Calculated properties

hexagonal Ag3Au3Mg10 in P-62m was studied in DFT-r2SCAN, where its ε2 at 3 eV excluding the intraband (Drude) term equals 4.7 and its ε2 at 5 eV excluding the intraband (Drude) term equals 2.4.
Within DFT-HSE06, monoclinic BaLiScTe3 in P2_1/m is found to have an atomic volume of 31.5 Å3/atom.
Within DFT-r2SCAN, orthorhombic Ge2Hf3Rh4Si2 in Immm is found to have an elastic constant C44 of 84.7 GPa, an elastic constant C55 of 83.6 GPa and an elastic constant C66 of 119 GPa.
Within optPBE-vdW, tetragonal MgRu2Ta in P4/mmm is found to have a R(589 nm) of 55.06 %, a refractive index at 589 nm of 4.358, a k (589 nm) of 3.175, a refractive index at 193 nm of 1.209 and a k (193 nm) of 2.577.
orthorhombic MgRh2 in Pnma was studied in r²SCAN+rVV10, where its mass per unit volume equals 8.83 g/cc, its energy relative to the most stable decomposition products equals 123 meV/atom, its E_coh per atom equals 4.68 eV per atom and its electronic DOS g(EF) equals 1.06 per eV per atom.
Within HSE06 + SOC, orthorhombic NbNiTe5 in Cmcm is found to have an undoped Seebeck coefficient α at 300 K (scattering rate ∝ DOS) of 1 uV/K, an undoped Seebeck coefficient α at 600 K (scattering rate ∝ DOS) of 7 uV/K and an undoped Seebeck coefficient α at 900 K (scattering rate ∝ DOS) of 6 uV/K.
Within G₀W₀@PBE, orthorhombic CsErTe3Zn in Cmcm (geometry optimized at the r²SCAN+rVV10 level) (remark: 4f levels left out) is found to have a computed E_gap of 2.49 eV. In experiments on it, the band gap is 2.12 eV (approximate value).
AgSc(SeO4)2 in C2/m (at 300 K) was studied in DFT-r2SCAN, where its median speed of heat-carrying phonons equals 1.9 km/s.
Within HSE06@PBE, ilmenite-type GeMgO3 is found to have a computed E_gap of 5.73 eV. Measurements on GeMgO3 (Pbca) find an optical gap of 5.68 eV (polycrystal, 295 K, diffuse reflectance).
InSiO3 in P-31m was studied in SevenNet-0 (machine-learned potential), where its formation energy per atom equals -1.92 eV per atom.
Mg(10-10) (P6_3/mmc)/TiW(100) (Fd-3m) [bcc (100)] was studied in r²SCAN+rVV10, where its W_sep equals 2.42 J/m², its shortest interatomic distance across the interface equals 2.83 Å and its contact potential difference equals -0.196 eV.
Within r²SCAN + SOC, hole carriers in monoclinic Bi14Mo5O36 in C2 (remark: The holes are so heavy that they may hop rather than move in bands, which the calculation assumes) is found to have a 600 K Seebeck coefficient when doped to 1e+18 carriers per cubic centimeter of 797 uV/K, a 600 K Seebeck coefficient when doped to 1e+19 carriers per cubic centimeter of 598 uV/K, a 600 K Seebeck coefficient when doped to 1e+20 carriers per cubic centimeter of 400 uV/K and a 600 K Seebeck coefficient when doped to 1e+21 carriers per cubic centimeter of 201 uV/K.
Within DFT-r2SCAN, hexagonal BaCu2Zn3 in P6/mmm is found to have a Cu NQCC (absolute value) of 5.97 MHz, a frequency of the uppermost Cu NQR line of 2.99 MHz, a principal EFG component Vzz at the Zn site of 4.22 ×10²¹ V/m², an EFG asymmetry parameter η at the Zn site of 0.63, a Zn NQCC (absolute value) of 12.5 MHz and a frequency of the uppermost Zn NQR line of 3.50 MHz.
monoclinic Al4CdP3SbSe in Pm was studied in DFT-PBEsol (remark: doubtful), where its average electron effective mass equals 0.36 m_0.
tetragonal IO5Rb4 in I4 was studied in DFT-r2SCAN, where its energy above the hull (EAH) equals 63 meV/atom, its E_coh per atom equals 3.07 eV per atom, its mass per unit volume equals 4.47 g/cc and its SOC-corrected formation energy equals -1.221 eV per atom.
GdAuOSe in P4/nmm was studied in DFT-PBEsol, where its formation energy per atom equals -1.85 eV per atom.
Within DFT-r2SCAN, hexagonal Ag6SiZn2 in P-62m is found to have an atomic volume of 16.1 Å3/atom.
Within DFT-r2SCAN, tetragonal NbRh9Ta2 in P4/mmm is found to have a wavelength of the dip in R(λ) of 520 nm and a R at the reflectance dip of 59 %.
Within SevenNet-l3i5 (machine-learned potential), Ni5Pd3Ag2 in C2 is found to have a G_VRH of 55.33 GPa, a Young's modulus (Voigt–Reuss–Hill average) of 149.0 GPa, a highest Gamma-point phonon wavenumber of the calculated cell of 249.7 cm-1, an E_mix (ref. Pd4Ag and Ni4Ag, both Immm) of 44.71 meV/atom, a Poisson's ratio νH in the Hill approximation of 0.347 and a polycrystalline P-wave velocity of 4.840 km/s.
Ba3MgTaNbO9 in P3m1 was studied in DFT-r2SCAN (remark: signs depend on the cell's orientation), where its electronic contribution to the Pockels coefficient r51 equals 0.22 pm/V, its electronic contribution to the Pockels coefficient r22 equals 0.17 pm/V, its electronic contribution to the Pockels coefficient r13 equals 0.21 pm/V and its electronic contribution to the Pockels coefficient r33 equals 0.04 pm/V.
N_O in trigonal Ba3CdO9Ta2 in P-3m1 (3e Wyckoff site, (x, y, z) = (0.5, 0, 0)) was studied in r²SCAN with HSE06 band edges (remark: further charges may be stable), where its transition level ε(+3/+2) measured down from the CBM equals 4.15 eV, its transition level ε(+2/0) measured from the VBM equals 1.76 eV, its transition level ε(+2/0) measured down from the CBM equals 3.33 eV, its transition level ε(0/-1) measured from the VBM equals 1.93 eV and its transition level ε(0/-1) measured down from the CBM equals 3.16 eV.
Within HSE06+D3, monoclinic CdCu2GeO4 in P2/m is found to have a net magnetization of 0.00 μB per atom.
SrAlSiH in P3m1 was studied in DFT-r2SCAN, where its conduction-band Fröhlich electron–phonon coupling constant equals 0.438, its electron-polaron binding energy Eb equals 21 meV, its valence-band Fröhlich constant equals 0.536 and its hole-polaron binding energy Eb equals 26 meV.
monoclinic Ba3Mo2O9Ti in C2 was studied in DFT-r2SCAN, where its Néel point equals 359 K, its MFA critical temperature Tc equals 548 K, its Weiss constant θ equals -397 K, its bandwidth of the spin-wave dispersion equals 236 meV, its maximum magnon propagation speed equals 93 km/s and its slowest magnon speed equals 48 km/s.
Within DFT-r2SCAN, Sr3In2Ge3O12 in Ia-3d is found to have an energy above the hull (EAH) of 0.0 meV/atom, an E_coh per atom of 5.18 eV per atom and a mass per unit volume of 5.58 g/cc.
Within r²SCAN+rVV10, the tetragonal RuTa4(100) surface in I4/m is found to have an E_vac − EF of 3.95 eV.
rhombohedral ErNd3O8Rb4 in R-3m was studied in DFT-r2SCAN, where its atomic volume equals 18.3 Å3/atom.
the monoclinic Cu2Hf3Se8Tl2(20-1) surface in C2/m (Tl termination above Se) was studied in r²SCAN+rVV10, where its scalar surface stress ½ Tr f (positive if tensile) equals -0.1 N/m.
Within r²SCAN+rVV10, orthorhombic Cd3Na4Se5 in Pnma is found to have a hole eff. mass (b direction) of 0.73 m_0, a mh* along a of 1.5 m_0 and a hole effective mass along the c axis of 3.6 m_0.
Within DFT-r2SCAN, tetragonal OSeTh in P4/nmm is found to have a static dielectric constant of 24.8.
Te on Zn's site in CdZnTe2 in Cm (site 2a at 0.75 0 0.42) was studied in r²SCAN+rVV10 with HSE06 band edges, where its zero-phonon line for hole capture in charge state -1 equals 0.95 eV, its E_rel (h⁺ capture at q = -1) equals 0.57 eV, its average phonon energy ⟨ħω⟩ for hole trapping at a defect of charge -1 equals 6 meV, its lower-bound Huang-Rhys factor for capture of a hole by the defect with charge -1 equals 103.7 and its classical barrier ΔEb for non-radiative hole capture in the -1 charge state equals 0.06 eV.
Within r²SCAN+U shifted to the HSE06 gap, orthorhombic Ba8Mn8O23 in Amm2 is found to have a direct absorption edge (α = 1 μm⁻¹) of 3.27 eV, a computed absorption onset relative to the band gap of 0.00 eV, a direct absorption edge (α = 10 μm⁻¹) of 3.43 eV, a linear absorption coefficient (direct transitions, 589 nm) of 0.00 per μm and an ideal solar conversion efficiency of a 0.5 micron thick PV cell without phonon-assisted absorption of 2.4 %.